DFT results

Crystal & Symmetry & Functional & Result & measured \\
\hline
Mg$_{6}$Pt & No. 63 & DFT (r2SCAN) & ΔE$_{hull}$ 7 meV atom⁻¹; cohesive energy of the solid 2.62 eV atom⁻¹; electronic density of states at the Fermi level N(E$_{F}$) 0.36 per eV per atom; bare Sommerfeld coefficient 5.95 mJ/(mol K²); D$_{calc}$ 3.96 g/cc; formation energy with SOC -0.338 eV atom⁻¹ & Mg6Pt (F-43m): formation enthalpy -206.5 kJ/mol (powder, 298 K, solution calorimetry) \\
NiCr15O24 & R3 & r2SCAN+U & ΔE$_{hull}$ 12 meV atom⁻¹; electronic density of states at the Fermi level N(E$_{F}$) 0.26 per eV per atom; bare Sommerfeld coefficient 24.0 mJ/(mol K²); D$_{calc}$ 5.24 g/cc & - \\
Zr$_{6}$O & No. 162 & DFT (r2SCAN) & ΔE$_{hull}$ 15 meV atom⁻¹; cohesive energy of the solid 6.14 eV atom⁻¹; electronic density of states at the Fermi level N(E$_{F}$) 0.57 per eV per atom; bare Sommerfeld coefficient 9.38 mJ/(mol K²); D$_{calc}$ 6.53 g/cc & - \\
Y2HfAs3 & I4/mmm & DFT (r2SCAN) & ΔE$_{hull}$ 51 meV atom⁻¹; cohesive energy of the solid 5.41 eV atom⁻¹; electronic density of states at the Fermi level N(E$_{F}$) 0.26 per eV per atom; bare Sommerfeld coefficient 3.60 mJ/(mol K²); D$_{calc}$ 7.08 g/cc; formation energy with SOC -1.543 eV atom⁻¹ & - \\
MnFe2Ga3 & Cmmm & DFT (r2SCAN) & ΔE$_{hull}$ 9 meV atom⁻¹; cohesive energy of the solid 3.67 eV atom⁻¹; electronic density of states at the Fermi level N(E$_{F}$) 0.43 per eV per atom; bare Sommerfeld coefficient 6.06 mJ/(mol K²); D$_{calc}$ 7.86 g/cc & - \\
ScZrPtCu & No. 216 & DFT (r2SCAN) & ΔE$_{hull}$ 66 meV atom⁻¹; cohesive energy of the solid 5.53 eV atom⁻¹; electronic density of states at the Fermi level N(E$_{F}$) 0.78 per eV per atom; bare Sommerfeld coefficient 7.36 mJ/(mol K²); D$_{calc}$ 9.25 g/cc; formation energy with SOC -0.708 eV atom⁻¹ & - \\
NiSCl & No. 59 & r2SCAN+rVV10 & ΔE$_{hull}$ 154 meV atom⁻¹; cohesive energy of the solid 3.74 eV atom⁻¹; electronic density of states at the Fermi level N(E$_{F}$) 0.33 per eV per atom; bare Sommerfeld coefficient 2.37 mJ/(mol K²); D$_{calc}$ 3.90 g/cc & - \\
Mg7Ir2Au2 & P-1 & DFT (r2SCAN) & ΔE$_{hull}$ 62 meV atom⁻¹; cohesive energy of the solid 3.40 eV atom⁻¹; electronic density of states at the Fermi level N(E$_{F}$) 0.38 per eV per atom; bare Sommerfeld coefficient 9.7 mJ/(mol K²); D$_{calc}$ 7.87 g/cc; formation energy with SOC -0.396 eV atom⁻¹ & - \\